DFT results

At the DFT (LDA) level, HfVSn2S8 in P3m1 (+0.5% biaxial strain in the (0001) plane) (remark: doubtful: the smearing may have much effect on the result) shows a total magnetic moment per atom of 0.09 μ_B/atom.
At the PBEsol+DMFT level, substitutional lithium on the indium site in TiAl3-type InPd3 (1/8 substitution) shows a largest persistent d-electron local moment in the paramagnet of 0.028 μB and a largest instantaneous d-shell magnetic moment of 0.692 μB.
At the DFT-HSE06 level, GeRb2Se4Zn in P4/nbm, tetragonal shows a computed energy gap of 2.40 eV.
At the r2SCAN+rVV10 level, Ba2InSbS5 in Cmc21 shows a P_sp of 27.4 μC/cm2, a barrier height for polarisation switching, upper bound of 103 meV/atom, a polar well depth ΔE per atom (upper bound) of 103 meV/atom, an intrinsic coercive field E_c (upper bound) of 51.1 MV/cm and a nonpolar reference energy per atom above the polar state of 103 meV/atom.
At the r2SCAN with HSE06 band edges level, substitutional chromium on the zinc site in lithium niobate-type GeO3Zn (remark: further charges may be stable) shows a zero-phonon line (ZPL) for electron capture at q = +2 of 2.61 eV, a Franck-Condon shift d_FC for capture of an electron by a center of charge +2 of 0.94 eV, a ⟨ħω⟩ (e⁻ capture, initial q = +2) of 75 meV, a lower bound on the Huang–Rhys factor S for electron capture in charge state +2 of 12.6, a classical energy barrier to non-radiative electron capture by the defect in charge state +2 of 0.73 eV and a vertical emission energy for radiative electron capture by the +2 state of 1.66 eV.
At the r2SCAN+rVV10 and r2SCAN level, SnOF2 in Pca21 shows a frequency ω of the strongest infrared-active mode of 480 cm⁻¹, an I_IR of the strongest band of 356 km/mol, a total integrated IR intensity of 1467 km/mol and a max. polar LO freq. of 709 cm⁻¹.
According to DFT-r2SCAN, BaFe2S3 in Pm, monoclinic has a mean-field ordering temperature of 1330 K, a Curie–Weiss temperature of -14 K, a width of the magnon spectrum of 306 meV and a spin-wave velocity along the fastest direction of 44 km s⁻¹. In experiments on BaFe2S3 (Cmcm), the highest magnon energy is 210.7 meV (at 5 K, by inelastic neutron scattering, on a powder).
According to DFT-r2SCAN, CeMnSi in P4/nmm, tetragonal has a volume per atom of 21.0 A^3/atom.
According to DFT-r2SCAN, AgBiOS in P4/nmm, tetragonal has a rigidity modulus of 32.9 GPa, an E-modulus of 87.7 GPa, a Poisson ratio (ν) of 0.33, a density ρ of 8.48 g/cm3, a modulus of hydrostatic compression of 84.4 GPa and an elastic anisotropy index Aᵁ of 0.76.
According to DFT-r2SCAN, PrMnSi in P4/nmm has a minimum manganese–silicon bond distance d_min of 2.57 Å and a minimum praseodymium–silicon bond distance d_min of 3.11 Å.
According to DFT-PBEsol, GaLi2Rh in F-43m, cubic has a lowest ω_opt(Γ) (< 0 if imaginary) of 180.0 cm⁻¹.
At the DFT-HSE06 level, substitutional silicon on the gallium site neighboring substitutional germanium on the gallium site in monoclinic Ga2O3 (remark: shallow levels aren't counted) shows an only stable charge state of 2 e.
According to DFT-r2SCAN, Ag2F9K3Pd in P-3m1, trigonal has a ΔE_f of -2.09 eV atom⁻¹.
At the DFT-r2SCAN level, LiLa2Rh4P3 in P-4m2 shows a mean Bader effective charge Q_B of Li of 0.84 e, a mean Bader effective charge Q_B of La of 1.56 e, a mean Bader effective charge Q_B of Rh of -0.55 e and a mean Bader effective charge Q_B of P of -0.58 e.
At the DFT-PBEsol level, LaPd2Sn in R-3m, rhombohedral shows a C13 of 61.58 GPa, a C33 of 84.26 GPa, a C44 of 29.52 GPa, a direction-averaged ω_p of 5.234 eV, a free-carrier plasma energy in the ab plane of 5.676 eV and an intraband plasma energy for polarisation parallel to the c axis of 4.213 eV.
According to r2SCAN+U, Ag3Ni3TeO8 in C2/m has a stiffness matrix element C11 of 201 GPa, a stiffness matrix element C12 of 68.8 GPa, a stiffness matrix element C13 of 51.3 GPa, a stiffness matrix element C22 of 201 GPa, a stiffness matrix element C23 of 69.5 GPa and a stiffness matrix element C33 of 279 GPa.
At the PBEsol, harmonic, on the crystal relaxed again in that level, rutile O2Sn (remark: without LO-TO splitting) shows a highest optical phonon frequency at Γ of 733 cm⁻¹. In experiments on it, the highest zone-centre phonon is 777 cm⁻¹ (rutile, single crystal, B2g mode).
At the r2SCAN+rVV10 with HSE06 band edges level, P4/mbm KAlF4(001) on R-3 BaSnF6(10-10) shows a ΔE_v (KAlF4 relative to BaSnF6) of 2.73 eV and a ΔE_c (KAlF4 relative to BaSnF6) of 4.68 eV.
At the DFT-r2SCAN level, InMg2Pd3 in P-3m1, trigonal shows an average DOS within approximately ±0.4 eV of the Fermi level of 0.366 states/eV per atom and an enthalpy of mixing ΔH_mix from the Pm-3m end members PdIn and PdMg of -40.92 meV/atom.
According to optB88-vdW, LaZn in Imma, orthorhombic has an average DOS within approximately ±0.2 eV of the Fermi level of 0.772 states/eV per atom and a ⟨v_F⟩ of 4.083 10⁵ m/s.
At the DFT-r2SCAN level, Ca2CuGe4Ni3 in P-4m2, tetragonal shows a ρλ product along the least favorable axis of 21.9 ×10⁻¹⁶ Ω m².
At the DFT-r2SCAN level, InIr4SnZn2 in P4/mmm, tetragonal shows a stiffness matrix element C11 of 341 GPa, a stiffness matrix element C12 of 139 GPa, a stiffness matrix element C13 of 176 GPa, a stiffness matrix element C33 of 299 GPa, a stiffness matrix element C44 of 100 GPa and a stiffness matrix element C66 of 62.5 GPa.
At the DFT-r2SCAN level, ordered Hf0.8Ti0.2N in I4/m, tetragonal shows a μ_Ti of 0.33 μB.
According to r2SCAN+rVV10, SrAl2Se2S2 in Cccm has a u_rms(Sr) along a at 298 K of 0.130 Å, a u_rms(Sr) along b at 298 K of 0.101 Å, a Sr c-axis RMS displacement at 298 K of 0.111 Å, a u_rms(Al) along a at 298 K of 0.081 Å, a u_rms(Al) along b at 298 K of 0.107 Å and an Al c-axis RMS displacement at 298 K of 0.108 Å.